crystal, symmetry, system, theory, remark, highest Γ-point phonon frequency [1/cm], experiment
pyrite-type As2Pd, -, -, PET-OMAD-S (machine-learned potential), without LO-TO splitting, 258, -
tetragonal BaO2, No. 139, "biaxially strained by +2.4% in the (001) plane, cell otherwise fixed", PBEsol, without LO-TO splitting, 915, "unstrained BaO2 (I4/mmm): highest zone-centre phonon 843 cm⁻¹ (powder, Raman)"
TaAl intermetallic, No. 164, -, EAM (force field), without LO-TO splitting, 219, -
C3Si2Ti, No. 119, -, PBEsol, without LO-TO splitting, 823, -
calcium zirconium oxide (Ca6ZrO8), No. 225, -, r2SCAN, without LO-TO splitting, 608, -
antifluorite Li2S, No. 225, (110)-plane biaxial strain: -1.5%, PBEsol, without LO-TO splitting, 405, "unstrained Li2S (Fm-3m): highest zone-centre phonon 373 cm⁻¹ (powder, Raman spectroscopy)"
AlAs2B, No. 115, -, PBEsol, without LO-TO splitting, 604, -
O2Si, No. 180, -, LDA, without LO-TO splitting, 1190, "O2Si (rutile (stishovite), P42/mnm): highest zone-centre phonon 967 cm⁻¹ (Raman scattering)"
NiCu2Pt, F-43m, -, MACE-MPA-0 (machine-learned potential), without LO-TO splitting, 201, -
K2CuBi intermetallic, No. 63, -, r²SCAN+rVV10, without LO-TO splitting, 222, -
hafnium titanium oxide (HfTiO4), No. 119, -, r2SCAN, without LO-TO splitting, 683, -
ε-FeSi, No. 198, under 1.5 GPa pressure, PBEsol, without LO-TO splitting, 486, "FeSi (cubic B20, P213) at ambient pressure: highest zone-centre phonon 454 cm⁻¹ (single crystal, 4 K, far-infrared reflectivity)"
F6Rb2Si, No. 225, -, r2SCAN, without LO-TO splitting, 726, "highest zone-centre phonon 732 cm⁻¹ (powder, infrared absorption in Nujol mull)"
antifluorite Mg2Ge, Fm-3m, at 4.5 GPa, PBE, without LO-TO splitting, 274, -
alpha-AlLiO2, -, +1.6% [1-100] uniaxial strain, PBE, without LO-TO splitting, 696, -
rock salt BaS, -, -, PBE, without LO-TO splitting, 136, highest zone-centre phonon 150 cm⁻¹ (infrared reflection TO mode)
AgSn3 intermetallic, No. 139, -, PBE, without LO-TO splitting, 110, -
Na3IrF6, R-3, -, r²SCAN+rVV10, without LO-TO splitting, 563, -
AsNaTe2, No. 166, -, r²SCAN+rVV10, without LO-TO splitting, 196, -
palladium gold gallium antimonide (PdAuGaSb), No. 156, -, PET-OMAD-S (machine-learned potential), without LO-TO splitting, 199, -
chalcopyrite AgGaTe2, -, -, PET-OMAD-S (machine-learned potential), without LO-TO splitting, 199, -
aluminum scandium indium nitride (AlScIn2N4), No. 166, -, PET-OMAD-S (machine-learned potential), without LO-TO splitting, 635, -
calcium magnesium antimonide (CaMg2Sb2), No. 164, (0001)-plane biaxial strain: -1%, PBEsol, without LO-TO splitting, 247, -
B2KO6Rb2Sc, No. 164, -, HSE06, without LO-TO splitting, 1190, -
rock salt ILi, -, -, PBEsol, without LO-TO splitting, 161, "ILi (Fm-3m): highest zone-centre phonon 144 cm⁻¹ (film, far-infrared transmission)"
rubidium zinc chloride (RbZn2Cl5), No. 157, -, r²SCAN+rVV10, without LO-TO splitting, 350, -
radium beryllium fluoride (Ra2BeF6), No. 225, -, r2SCAN, without LO-TO splitting, 488, -
LiNi2Sn intermetallic, No. 225, -, PBEsol, without LO-TO splitting, 410, -
HfPI, P3m1, -, LDA, without LO-TO splitting, 311, -
rock salt CaSe, No. 225, -, PBEsol, without LO-TO splitting, 182, "highest zone-centre phonon 168 cm⁻¹ (single crystal, infrared reflection)"
AgCuSn2, P-3m1, -, PBEsol, without LO-TO splitting, 207, -
AsO6ScSr2, No. 225, -, r2SCAN, without LO-TO splitting, 813, -